DFT results

With TASK, we obtain for antifluorite Na2Se in Fm-3m (at 2 GPa) a mh* (harmonic average over directions) of 1.214 m_e.
Calculations on In2Se3 in P31m with r²SCAN yield an average volume per atom of 30.2 Å³/atom. As measured, In2Se3 (R-3m) has a volume of 27.85 Å³/atom (diffraction).
With r²SCAN, we obtain for GeNbSiTi in Cmm2, orthorhombic an electronic DOS in a window of about ±0.2 eV centered on the Fermi energy of 0.433 states/eV per atom, a mean Fermi velocity ⟨vF⟩ of 4.527 10⁵ m/s, an intraband plasma frequency ωp (isotropic average) of 4.775 eV and a direction-averaged resistivity scaling figure of merit (ρ0λ) of 13.12 10⁻¹⁶ Ω m².
With PET-MAD-S 1.6 (machine-learned potential), we obtain for GePbPt₄ in P-6m2, hexagonal a lowest zone-center optical phonon frequency (negative if imaginary) of -70.14 cm-1.
With r²SCAN+rVV10, we obtain for Cl₃CoK in P4/mmm, tetragonal a mass density of 3.09 g cm⁻³, a decomposition energy ΔEd (compound minus competing phases) of 82 meV/atom and an atomisation energy per atom of 3.47 eV/atom.
Calculations on antifluorite K₂Te (+2% uniaxial strain along [001], other dimensions held) with WC (remark: doubtful) yield a mh* (harmonic average over directions) of 7.321 m_e.
Calculations on LiPd₂Sn in Fm-3m, cubic with LDA (remark: without LO-TO splitting) yield a highest phonon wavenumber at q = 0 (without LO–TO splitting) of 366 cm-1.
Calculations on IrRuSi₂ in P2₁, monoclinic with r²SCAN yield a formation energy per atom of -0.58 eV/atom.
Calculations on Ba₂Bi in I4/mmm, tetragonal with GGA-PBEsol yield a net spin moment of 0.00 μ_B/atom.
With a fit to the RPA's screening (on r²SCAN's bands), we obtain for RbGeH3 in P21/m a reciprocal screening length of 1.12 Å⁻¹.
With r²SCAN+rVV10, we obtain for NiO₂Rb₂ in I4/mmm, tetragonal a mass density of 3.95 g cm⁻³, a decomposition energy ΔEd (compound minus competing phases) of -24 meV/atom and an atomisation energy per atom of 3.78 eV/atom.
Calculations on Bi2Se3 in Immm with r²SCAN+rVV10 yield a calculated minimum direct energy gap of 0.54 eV. Experimentally, Bi2Se3 (tetradymite, R-3m) has a band gap of 0.27 eV (298 K).
Calculations on Ta2NbRu3 in P4/mmm with GGA-PBEsol yield a formation energy per atom of -0.27 eV/atom.
Calculations on HfTiGe2Si2 in F222 with r²SCAN yield an average volume per atom of 15.9 Å³/atom.
With r²SCAN, we obtain for WVC2 in P-6m2 an electronic DOS in a window of about ±0.2 eV centered on the Fermi energy of 0.490 states/eV per atom, a mean Fermi velocity ⟨vF⟩ of 4.910 10⁵ m/s, an intraband plasma frequency ωp (isotropic average) of 5.647 eV, a free-carrier plasma energy in the ab plane of 4.332 eV, a c-axis unscreened plasma energy of 7.624 eV and a direction-averaged resistivity scaling figure of merit (ρ0λ) of 8.364 10⁻¹⁶ Ω m².
Calculations on BaF₆Pb in C2/m, monoclinic with r²SCAN yield a net spin moment of 0.00 μ_B/atom.
Calculations on EuFe₂P₂ in I4/mmm, tetragonal with r²SCAN yield a net spin moment of 0.00 μ_B/atom. Experimentally, it has a saturation moment per atom of 1.34 μB (ThCr2Si2-type, powder, 2 K, magnetization vs field).
With GGA-PBE, we obtain for altaite (PbTe) (+0.75% biaxial strain in the (001) plane) a ΔE vs. the undeformed cell of 1.201 meV/atom and a mean in-plane normal stress in the tension-positive convention of 0.790 GPa.
Calculations on AsK₂S₃Tl in Cm, monoclinic with r²SCAN+rVV10 yield an average volume per atom of 27.1 Å³/atom.
With GGA-PBE, we obtain for a (010)-oriented surface of Ge₂N₂O in Cmc2₁, orthorhombic (11.6 Å film) a calculated lowest direct bandgap of 1.779 eV.
With r²SCAN, we obtain for Ba₂CeO₆Ta in Fm-3m, cubic a calculated E_gap of 0.11 eV.
Calculations on CoHoPd₆ in Fm-3m, cubic with a learned potential, quasi-harmonic to first order, on a structure that the potential relaxed and DFT didn't yield a direction-averaged linear CTE at 300 K (MLIP) of 12.6 ×10⁻⁶ K⁻¹, a mean linear thermal expansion coefficient from 300 to 1000 K predicted by a machine-learning potential of 12.9 ×10⁻⁶ K⁻¹, a mean Grüneisen constant at 300 K using a machine-learned force field of 2.29, a MLIP-predicted isochoric thermal pressure coefficient at 300 K of 5.93 MPa/K, an αa(300 K) from a machine-learned interatomic potential of 12.6 ×10⁻⁶ K⁻¹ and a b-axis CTE at 300 K (ML potential) of 12.6 ×10⁻⁶ K⁻¹.
Calculations on Mn2BS4 in Fd-3m with GGA-PBE yield a mass density of 4.27 g cm⁻³ and an atomisation energy per atom of 4.13 eV/atom.
With r²SCAN+rVV10, we obtain for Cl₅Cs₂IPd in I4mm, tetragonal a net spin moment of 0.00 μ_B/atom.